First-principles data

When CaMnCl5 (calcium manganese chloride) (space group C2/c) is calculated with GGA-PBEsol, the atomic volume is 25 A^3/atom.
When Heusler AlVMn2 is calculated with vdW-DF-cx (remark: doubtful), the density of states N(E) averaged over approximately E_F ± 0.2 eV is 0.737 states/eV per atom, the mean Fermi speed is 2.201 10⁵ m/s, the near-E_F spin polarization is -87.87 % and the highest spin moment of any atom is 1.304 μ_B. As measured, AlVMn2 (Fm-3m) has an ordered moment of 1.5 μB (L21, for Mn, 298 K, neutron powder diffraction).
We ran r²SCAN on SnZnAsP (space group I2_12_12_1) and found that its powder SHG coefficient is 117 pm/V, its maximum SHG coefficient d for parallel pump and harmonic polarizations is 160 pm/V and its nonlinear optical Miller delta δ_M is 0.090 pm/V.
We ran HSE06 on X2-yttrium orthosilicate and found that its calculated band gap is 6.6 eV. Measurements on it find an optical gap of 6.69 eV (8 K).
We ran SCAN on the Ba-Mg-Pt-Zn compound BaMgPt2Zn (space group I-4m2) and found that its E_f is -0.8 eV per atom.
We ran r²SCAN on the (10-1) facet of barium metasilicate (BaSiO3) (space group C2/c) (terminated by O over Ba, from the bulk band edges) and found that its E_vac − E_VBM is 6.6 eV.
We ran GGA-PBEsol on CuAgCdGeS2Te2 (space group P1) and found that its v_t (polycrystal) is 1.860 km/s and its Debye temperature Θ_D from the average sound velocity is 213.7 K.
When MnCu2AsO6 (space group P1) is calculated with r²SCAN+U, the effective electron mass at 20° to the a* axis is 0.80 m₀, the effective electron mass at 21° to the [101] direction is 1.2 m₀ and the electron effective mass at 23° from the normal to the ac plane is 3.6 m₀.
When MgTaF6 (magnesium tantalum fluoride) (space group P-1) is calculated with r²SCAN, the effective mass of holes in a direction inclined at 15° to [10−1] is 9.4 m₀ and the effective mass of holes in a direction inclined at 18° to [1−10] is 27 m₀.
We ran PBE0 on Ag3P11 (silver phosphide) (space group Cm) (under biaxial strain of -4.5% in the (001) plane, other dimensions fixed) and found that its calculated lowest direct band-gap energy E_dir is 2.481 eV.
When Na2SrCdF6 (sodium strontium cadmium fluoride) (space group P2_1/c) is calculated with r²SCAN, the E_f is -3.1 eV per atom.
When P42/nmc ZrO2(001) on P4/nmm LaOF(001) is calculated with r²SCAN+rVV10 with HSE06 band edges, the valence band step from LaOF to ZrO2 is -0.90 eV and the conduction band step from LaOF to ZrO2 is -1.60 eV.
We ran r²SCAN+rVV10 shifted to the HSE06 gap on NaUCl6 (sodium uranium chloride) (space group C2/m) and found that its refractive index along the b axis at 589 nm is 1.80, its RI at 589 nm (28° from the c axis) is 1.81 and its refractive index at 589 nm in a direction 44° from the a axis is 1.81.
When HfMoSe2Te2 (space group P3m1) is calculated with vdW-DF3-opt2, the atomic volume is 25 A^3/atom.
We ran r²SCAN on In2Cu2PtPdTi2 (space group P-4m2) and found that its average partial charge on titanium by Bader partitioning is 1.44 e, its average partial charge on palladium by Bader partitioning is -1.18 e, its average partial charge on platinum by Bader partitioning is -1.62 e, its average partial charge on copper by Bader partitioning is -0.37 e and its average partial charge on indium by Bader partitioning is 0.32 e.
When antisite Ga on the Hg sublattice (Ga_{Hg}) in AgHg2GaS4 (silver mercury gallium sulfide) (space group I-42m) is calculated with HSE06, the ε(+1/0) − E_v is 1.19 eV and the E_c − ε(+1/0) is 0.00 eV.
We ran r²SCAN+rVV10 on In2Se5 (indium selenide) (space group Cc) and found that its B/G is 2.10, its longitudinal acoustic velocity is 2.54 km/s, its transverse sound velocity is 1.37 km/s, its average speed of sound is 1.53 km/s, its Debye temperature θ_D is 150 K and its glass limit of κ_lat is 0.32 W/m-K.
When chalcopyrite copper indium sulfide is calculated with r²SCAN, the Fröhlich effective mass for holes is 0.88 m₀ and the electron effective mass in the Fröhlich model is 0.084 m₀.
We ran HSE06 on a vacancy on the O sublattice (V_{O}) in monoclinic lanthanum tantalate (space group P2_1/c) (Wyck. 4e, frac. coords [0.16, -0.01, 0.14]) (remark: further charges may be stable) and found that its ε(+2/+1) − E_v is 4.06 eV, its E_c − ε(+2/+1) is 0.96 eV, its ε(+1/0) − E_v is 4.30 eV and its E_c − ε(+1/0) is 0.72 eV.
We ran HSE06+SOC on free carriers (electrons) in strontium borohydride (Sr(BH4)2) (space group Pbcn) and found that its S (300 K, doping 1e+18 cm⁻³) is -561 μV/K, its S (300 K, doping 1e+19 cm⁻³) is -364 μV/K, its S (300 K, doping 1e+20 cm⁻³) is -181 μV/K and its S (300 K, doping 1e+21 cm⁻³) is -67 μV/K.
When RhGaS (space group Pmn21) (-1% uniaxial strain along [010]) is calculated with HISS, the atomic volume is 16 A^3/atom.
We ran GGA-PBEsol on Ga2In2SbAs3 (space group R3m) (remark: without LO-TO splitting) and found that its highest optical phonon frequency at Γ is 251 cm-1.
We ran r²SCAN on Sc5SeS5 (space group C2/m) and found that its modulus of elasticity in shear is 56.0 GPa, its tensile modulus is 138 GPa, its Poisson ratio is 0.23, its calculated density is 3.57 g cm⁻³, its modulus of hydrostatic compression is 85.7 GPa and its universal elastic anisotropy index is 0.61.
We ran r²SCAN on ErBi2O4Br (space group P4/mmm) (at 300 K) and found that its median v_g of heat-carrying phonons along the direction of lowest κ is 1.2 km/s and its median phonon scattering time for heat-carrying modes in the direction of poorest heat conduction is 38 ps.
When C8H9CuN5O3S (space group P-1) is calculated with r²SCAN+rVV10, the n(N 2p) per atom summed over filled states is 3.0, the centre of gravity of the occupied N 2p states with respect to the top of the valence band is -5.88 eV, the n(H 1s) per atom summed over filled states is 0.6, the centre of gravity of the occupied H 1s states with respect to the top of the valence band is -6.32 eV, the n(S 3p) per atom summed over filled states is 4.4 and the centre of gravity of the occupied S 3p states with respect to the top of the valence band is -2.66 eV.
When K4AuBr3 (potassium gold bromide) (space group Cmmm) is calculated with r²SCAN+rVV10, the atomic volume is 35 A^3/atom.
When Li2BeSnSe4 (lithium beryllium tin selenide) (space group I-4) is calculated with rev-vdW-DF2, the electron band mass is 0.30 m₀.
When V2Br5Cl (space group P1) is calculated with r²SCAN+U+rVV10, the calculated E_g^dir is 1.35 eV.
We ran DD-RSH-CAM on B10O9N4 (space group P-6) and found that its calculated band gap is 8.1 eV.
We ran r²SCAN+rVV10 on amorphous Sn71W16Mg13 oxide (remark: a learned potential made the glass) and found that its harmonic specific heat at 500 K is 0.448 J/(g K) and its harmonic specific heat at 600 K is 0.464 J/(g K).
When Ti2NiP (space group P21/m) is calculated with r²SCAN, the absorption cross section per unit volume of a small sphere in water from 400 to 700 nm is 12 μm²/μm³ and the absorption cross section per unit volume of a small sphere in water from 700 to 1350 nm is 5.8 μm²/μm³.
We ran r²SCAN on the (012) facet of AgZn3GaS5 (silver zinc gallium sulfide) (space group P1) and found that its γ_surf is 0.5 J m-2.